Calculated properties

1. Hf2Au3 (P4/nmm): DFT (r2SCAN) volume 18.7 A^3/atom
2. C14H12CoN4O2 (C2/c, No. 15): r²SCAN+rVV10 B/G 3.76, longitudinal speed of sound 3.51 km/s, transverse elastic wave velocity vt 1.55 km/s, average sound velocity 1.75 km/s, θ_Debye 241 K, glass limit of κ_lat 0.79 W m-1 K-1
3. CoNi2Ag (R-3m): hybrid DFT (HSE06) (remark: doubtful: the cells may be in different spin or electronic states, so their differences needn't come from the stated change) magnetic moment 0.96 μB per atom
4. Cu2MgO4 (I41/a, No. 88), substitutional C on the O site: r²SCAN with HSE06 band edges (remark: further charges may be stable) no. of unpaired electrons for defect charge +3 1, no. of unpaired electrons for defect charge +1 1
5. Ba2Rh2Si (C2/c, No. 15): DFT (r2SCAN) elastic stiffness constant C44 15.5 GPa, elastic stiffness constant C55 16.9 GPa, elastic stiffness constant C66 12.6 GPa, elastic stiffness constant C15 -1.6 GPa, elastic stiffness constant C25 5.0 GPa, elastic stiffness constant C35 -1.0 GPa
6. AuSbSe (Pc): r²SCAN+rVV10 principal component of the electric field gradient at the antimony site 27.1 ×10²¹ V/m², η of the EFG at Sb 0.68, Sb quadrupolar coupling magnitude 356 MHz, highest Sb NQR frequency 99.4 MHz, principal component of the electric field gradient at the selenium site -15.5 ×10²¹ V/m², η of the EFG at Se 0.62
7. Cu5ZnAl4 (P4/mmm): DFT (r2SCAN) reflectance at a wavelength of 450 nm 73 %, reflectance at a wavelength of 550 nm 74 %, reflectance at a wavelength of 633 nm 71 %, reflectance at a wavelength of 650 nm 71 %
8. BaAgGa2Al (I-4m2, No. 119): DFT (r2SCAN) Ba 5d partial density of states at the Fermi level per eV per Ba atom 0.47, Ag 4d partial density of states at the Fermi level per eV per Ag atom 0.062, Ga 4s partial density of states at the Fermi level per eV per Ga atom 0.034, Ga 4p partial density of states at the Fermi level per eV per Ga atom 0.45, Al 3p partial density of states at the Fermi level per eV per Al atom 0.20
9. Hf0.8Sm0.2O1.9/GaN heterojunction: r²SCAN with hybrid band edges (remark: a learned potential made the glass; 4f levels left out) ΔEv (barrier for holes) 1.257 eV
10. C6H12N2O7P2 (P-1, No. 2): r²SCAN+rVV10 bulk modulus K 29 GPa
11. rock-salt CdO, -0.75% biaxial strain in the (110) plane: MS2 volume 12.9 A^3/atom; vs observed: unstrained CdO (Fm-3m): volume 12.94 Å³/atom (diffraction)
12. Rh3In3Ga (R-3m): DFT (r2SCAN) elastic stiffness constant C11 233 GPa, elastic stiffness constant C12 115 GPa, elastic stiffness constant C13 96.7 GPa, elastic stiffness constant C33 242 GPa, elastic stiffness constant C44 39.7 GPa, elastic stiffness constant C14 27.1 GPa
13. RuAl (110)/SiC (110) (F-43m): r²SCAN+rVV10 (remark: this method failed a lab check: work of separation) interface separation energy 4.12 J/m²
14. ScInO(10-11) (R-3m, No. 166), 8.9 Å film: hybrid DFT (HSE06) (remark: doubtful) vacuum work function 3.61 eV
15. Mg3Al2Si3O12 garnet, substitutional Be on the Al site, in the growth that favours it most: r²SCAN with HSE06 band edges (remark: further charges may be stable) E_f(q = 0, EF = E_VBM) 3.38 eV, E_f(q = -1, EF = E_VBM) 5.07 eV
16. SrAgAsO4 (Cmcm, No. 63): DFT (r2SCAN) lowest zone-centre optic mode frequency (negative when imaginary) 32.25 cm^-1
17. K3NbO(PO4)2 (P21/c): r²SCAN shifted to the HSE06 gap n (E ∥ b, λ = 589 nm) 1.69, n (λ = 589 nm, E at 15° to a) 1.70, 589 nm refractive index for polarization 15° off the c-axis 1.71
18. CuCo2O4 (I41/amd, No. 141): r²SCAN+U Curie–Weiss θ -56 K
19. Y2Mg3Ga4 (Cmce): DFT (r2SCAN) interband ε2 at 0.5 eV 85, interband ε2 at 0.75 eV 51, interband ε2 at 1 eV 41, interband ε2 at 1.25 eV 41, interband ε2 at 1.5 eV 34, interband ε2 at 2 eV 25
20. Ti3RuCu2 (P4/mmm, No. 123): DFT (r2SCAN) bulk resistivity times mean free path along the axis where the product is largest 31.8 ×10⁻¹⁶ Ω m², degree of transport spin polarisation -29 %
21. Sr3CaNi (P21/m, No. 11): DFT (r2SCAN) mean Bader atomic volume of strontium 38.8 Å^3, mean Bader atomic volume of calcium 66.8 Å^3, mean Bader atomic volume of nickel 34.2 Å^3
22. YMgPd2As2 (P63/mmc, No. 194): DFT (r2SCAN) g(EF) 0.23 per eV per atom
23. Fe2As3P (Pm, No. 6): DFT (r2SCAN) energy above the convex hull 26 meV/atom, E_coh 3.75 eV atom⁻¹, crystal density 7.07 g/cm3
24. BaS4O13 (C2/c, No. 15), hole carriers: r²SCAN with spin–orbit coupling (remark: The holes are so heavy that they may hop rather than move in bands, which the calculation assumes) Seebeck coefficient S at T = 600 K and doping concentration 1e+18 cm⁻³ 818 μV K⁻¹, Seebeck coefficient S at T = 600 K and doping concentration 1e+19 cm⁻³ 619 μV K⁻¹, Seebeck coefficient S at T = 600 K and doping concentration 1e+20 cm⁻³ 421 μV K⁻¹, Seebeck coefficient S at T = 600 K and doping concentration 1e+21 cm⁻³ 220 μV K⁻¹